DFT results

Within PBEsol, Au2CuIn6Pd3 (space group R-3, rhombohedral) is found to have a density of states N(E) averaged over approximately E_F ± 0.4 eV of 0.406 states/eV per atom, a highest Γ-point phonon frequency of the simulation cell of 208.6 cm-1 and a formation energy referenced to the P-3m1 phases of PdAuIn2 and PdCuIn2 of 8.164 meV/atom.
Within r2SCAN, InAl2 (space group P-3m1) (-3% biaxial strain in the (0001) plane) (remark: without LO-TO splitting) is found to have a maximum zone-center phonon frequency (no LO-TO splitting) of 265 cm-1.
BeCs2F4 (space group Pnma, orthorhombic) was studied in r2SCAN, where its Froehlich coupling parameter of the electron polaron equals 4.81, its electron polaron binding energy equals 149 meV, its polaron mass for electrons equals 1.6 mₑ and its average ħω_LO equals 29 meV.
Within r2SCAN+rVV10, beta-GaS is found to have an enthalpy of formation of -0.77 eV atom⁻¹. Measurements on it find a formation enthalpy of -209.3 kJ/mol (298 K).
Ni4Sn3Sb (space group C2/m) was studied in PBEsol+DMFT, where its largest long-lived d-shell local moment in the paramagnetic state equals 0.058 μB, its highest instantaneous on-site magnetic moment of the d electrons equals 0.967 μB and its quasi-particle mass in units of the bare band mass equals 1.215.
Within r2SCAN, pentatantalum trisilicide in contact with aluminum nitride (0001) is found to have an interface energy per unit area of 2.85 J/m².
Within r2SCAN, IrMo2Ti8 (space group C2/m, monoclinic) is found to have a mean Bader effective charge Q_B of Ti of 0.82 e, a mean Bader effective charge Q_B of Mo of -1.72 e and a mean Bader effective charge Q_B of Ir of -3.11 e.
Within r2SCAN+rVV10, Cl18HfNb6 (space group R-3, rhombohedral) is found to have an electron band mass of 16.00 mₑ.
Ba2NbS6Ti (space group R-3m, rhombohedral) was studied in r2SCAN, where its electron effective mass m_n* (density of states) equals 1.7 mₑ, its effective density of states in the conduction band at 300 K equals 5.6e+19 per cm³, its gap to the next-higher conduction band equals 0.00 eV, its m_h equals 1.5 mₑ, its valence band DOS mass equals 4.4 mₑ and its valence-band effective DOS at 300 K equals 2.3e+20 per cm³.
Hg2O5Pu (space group C2/c, monoclinic) was studied in r2SCAN, where its calculated direct gap E_g^dir equals 1.34 eV and its calculated energy gap including spin-orbit interaction equals 1.24 eV.
Within LDA, Ag (space group Im-3m) is found to have a volume of 16.1 Å^3/atom. As measured, Ag (Fm-3m) has a volume of 17.05 Å³/atom (293 K, diffraction).
Within r2SCAN, Al2SiZr (space group Cmcm, orthorhombic) is found to have a magnitude of e²qQ/h at the Al site of 0.807 MHz, a highest-frequency Al NQR line of 0.224 MHz, a principal component of the electric field gradient at the silicon site of 4.57 ×10²¹ V/m² and a silicon electric field gradient (EFG) asymmetry parameter of 0.44.
Within r2SCAN+U, CoK2O6Se2 (space group C2/m, monoclinic) is found to have a ratio of bulk modulus to shear modulus of 2.07, a P-wave velocity V_P of 5.00 km/s, a S-wave velocity V_S of 2.71 km/s, a Debye sound velocity v_D of 3.02 km/s, a Θ_D of 366 K and a κ_L,min of 0.96 W/m·K.
BaFGeIn (space group P4/nmm, tetragonal) was studied in r2SCAN+rVV10, where its R(450 nm) equals 45 %, its R(550 nm) equals 53 %, its R(633 nm) equals 46 % and its R(650 nm) equals 44 %.
Pd4ScZr3 (space group I4/mmm, tetragonal) was studied in r2SCAN, where its normalized volume derivative of the magnetic moment, (V/M)(dM/dV) equals 3.19 and its K equals 136 GPa.
Within r2SCAN, V3SiC2 (space group P63/mmc) is found to have a R(450 nm) of 44 %, a R(550 nm) of 39 %, a R(633 nm) of 46 % and a R(650 nm) of 46 %.
Within r2SCAN, CuMg8Rh2 (space group C2/m, monoclinic) is found to have an interband contribution to ε_2 at 3 eV of 9.5 and an interband contribution to ε_2 at 5 eV of 3.7.
Cr2N4TiV (space group Pmmm, orthorhombic) (pressure: 4 GPa) was studied in r2SCAN, where its density of states N(E) averaged over approximately E_F ± 0.2 eV equals 0.559 states/eV per atom, its spin polarization around the Fermi energy equals 54.10 % and its largest local spin magnetic moment μ_spin equals 2.764 μB.
Within r2SCAN, ordered Hg0.5Zn0.5S (space group Pmc21, orthorhombic) is found to have an effective mass of electrons along the crystallographic c axis of 0.12 mₑ, an a-axis electron effective mass of 0.13 mₑ and an electron effective mass along [010] of 0.14 mₑ.
Within r2SCAN+rVV10, NbO10V3 (space group P-4m2, tetragonal) is found to have a bulk modulus (K) of 46 GPa.
Within r2SCAN, AlO4P (space group I-4, tetragonal) is found to have an elastic stiffness coefficient c33 of 70.60 GPa, an elastic stiffness coefficient c44 of 17.71 GPa, a polycrystalline longitudinal elastic wave velocity v_l of 5.071 km/s, an aggregate shear-wave velocity V_S of 3.311 km/s and a Debye temperature (elastic) of 433.9 K. When AlO4P (α-quartz type, P3121) is measured, the longitudinal speed of sound is 5.29 km/s (298 K, Hill average from single-crystal constants, ultrasonic pulse), the transverse speed of sound is 3.55 km/s (298 K, Hill average from single-crystal constants, ultrasonic pulse) and the Debye temperature is 492.5 K (298 K, from elastic constants, ultrasonic pulse).
Within r2SCAN, Nb3Se4Te2Ti (space group C2221, orthorhombic) (remark: the magnetic order is undecided) is found to have a maximum atomic magnetic moment μ_max of 0.88 μB, a saturation magnetic polarisation J_s of 0.00 T, an abs((N_↑ − N_↓)/(N_↑ + N_↓)) at E_F of 0.00 % and an E(lowest non-FM order) − E(FM) of -1 meV per magnetic atom.
AmCs4O4 (space group C2/m, monoclinic) was studied in r2SCAN shifted to the HSE06 gap, where its refractive index n along [100] at λ = 589 nm equals 1.96, its b-axis refractive index at 589 nm equals 2.07 and its index of refraction at 589 nm for light polarized perpendicular to the ab-plane equals 2.13.
ClNaO3 (space group P213, cubic) was studied in r2SCAN, where its ω_max equals 1037 cm-1, its highest zone-center longitudinal optical phonon frequency equals 1037 cm-1, its average phonon frequency equals 384 cm-1, its Debye temperature θ_D from the average phonon frequency equals 737 K, its widest phononic band gap equals 313 cm-1 and its E_ZPE equals 71.5 meV/atom. Experimentally, ClNaO3 (P213) has a Debye temperature of 234 K.
Within r2SCAN, CaGaInPt (space group Cmc21, orthorhombic) is found to have an interband contribution to ε_2 at 3 eV of 12 and an interband contribution to ε_2 at 5 eV of 5.0.
Ag4Ga3SiY2 (space group Amm2, orthorhombic) was studied in MACE-MPA-0 (machine-learned potential), where its bulk elastic modulus equals 75 GPa.
Within r2SCAN+rVV10, AtBr5Na6 (space group C2/m, monoclinic) is found to have a m*_h (∥ [101]) of 0.86 mₑ, a m*_h (∥ [10−1]) of 4.5 mₑ and a m_h* (∥ b) of 34 mₑ.
Within r2SCAN+rVV10, I2NpSe2 (space group C2/m, monoclinic) is found to have an electron effective mass parallel to the layers of 12 mₑ, an electron effective mass m_n* (density of states) of 8.6 mₑ, an effective density of states in the conduction band at 300 K of 6.3e+20 per cm³, a separation between the lowest conduction band and the next one of the same spin of 0.00 eV, a m_h of 3.9 mₑ and a hole effective mass parallel to the layers of 3.5 mₑ.
ScCuSnS3 (space group P21/m) (on the lattice of YCuSnS3) was studied in r2SCAN, where its lowest zone-center optical phonon frequency (negative if imaginary) equals 53.97 cm-1.
Au3Ca2Sr (space group P4/mmm, tetragonal) was studied in r2SCAN, where its volume equals 24.8 Å^3/atom.
cristobalite-type GeO2 (space group P41212, tetragonal) was studied in r2SCAN, where its m_h (∥ ab) equals 3.8 mₑ and its hole effective mass along c equals 3.7 mₑ.
Within r2SCAN+rVV10, C17H21N (space group P-1, triclinic) is found to have a C24 of -1.6 GPa, a C25 of -0.5 GPa, a C26 of -4.1 GPa, a C34 of 4.4 GPa, a C35 of 1.8 GPa and a C36 of -0.6 GPa.